DFT results

formula & symmetry & system & theory & remark & result & expt. \\
\hline
tetragonal intermetallic Ca$_2$CuAu$_3$Al$_4$ & P$\bar{4}$m2 & - & r2SCAN & - & volume-normalised absorption cross-section of a small spherical particle in water over 400–700 nm 26 μm²/μm³; volume-normalised absorption cross-section of a small spherical particle in water over 700–1350 nm 4.2 μm²/μm³ & - \\
Bi25VO40 & C2 & - & r2SCAN & - & total magnetic moment per atom 0.0 μ_B/atom & - \\
pyrochlore Sc2Si2O7 & Fd-3m & at 8 GPa & DD-r²SCANH & - & theoretical smallest direct gap 6.950 eV & - \\
tetragonal intermetallic V$_2$Pt$_9$Ag & P4/mmm & - & r2SCAN & - & density of electronic states at ε$_F$ 0.90 per eV per atom & - \\
P6$_3$/mmc MoS$_2$(0001) on a Pm$\bar{3}$m SrTiO$_3$(100) substrate & - & - & r²SCAN+rVV10 with HSE06 band edges & - & valence band step from SrTiO$_3$ to MoS$_2$ 1.15 eV; conduction band step from SrTiO$_3$ to MoS$_2$ -0.74 eV & - \\
orthorhombic Ta$_4$BTe$_8$ & Pbam & - & r²SCAN+rVV10 & metallic, and in good metals electrons carry most of the heat & ratio of bulk modulus to shear modulus 1.01; v$_l$ 2.82 km s⁻¹; transverse elastic wave velocity v$_t$ 1.84 km s⁻¹; average sound velocity 2.02 km s⁻¹; Debye temp. 202 K; lower limit of lattice thermal conductivity 0.41 W/m-K & - \\
Fe2CrSi & Fm-3m & (110) surface, ending in Fe2CrSi over Fe2CrSi & r2SCAN & - & μ$_{loc}$ (topmost Cr atoms) 2.68 μB & - \\
AgCrS2 & P63/mmc & - & r2SCAN & - & mean atomic volume 20 Å³ per atom & AgCrS2 (R3m): volume = 18.11 Å³/atom (diffraction) \\
LaAgZnGa2 & I-4m2 & - & HSEsol & - & lowest optical-branch frequency at the BZ center (negative for an imaginary mode) 63.45 cm^-1 & - \\
triclinic iron chromium fluoride (FeCrF$_5$) & P$\bar{1}$ & - & r²SCAN+U & - & electric field gradient V$_{zz}$ at Fe 11.2 ×10²¹ V/m²; Fe quadrupolar asymmetry parameter η$_Q$ 0.61 & - \\
CaPd2Sb2 & P4/nmm & - & r2SCAN & - & electric field gradient V$_{zz}$ at Ca 0.61 ×10²¹ V/m²; Ca quadrupolar asymmetry parameter η$_Q$ 0.00; modulus of the calcium nuclear quadrupole coupling e²Qq/h 0.601 MHz; highest pure quadrupole resonance frequency of calcium 0.129 MHz & - \\
rhombohedral SrGe$_3$Se$_4$ & R3m & - & B3LYP & - & ε(0) 19 & - \\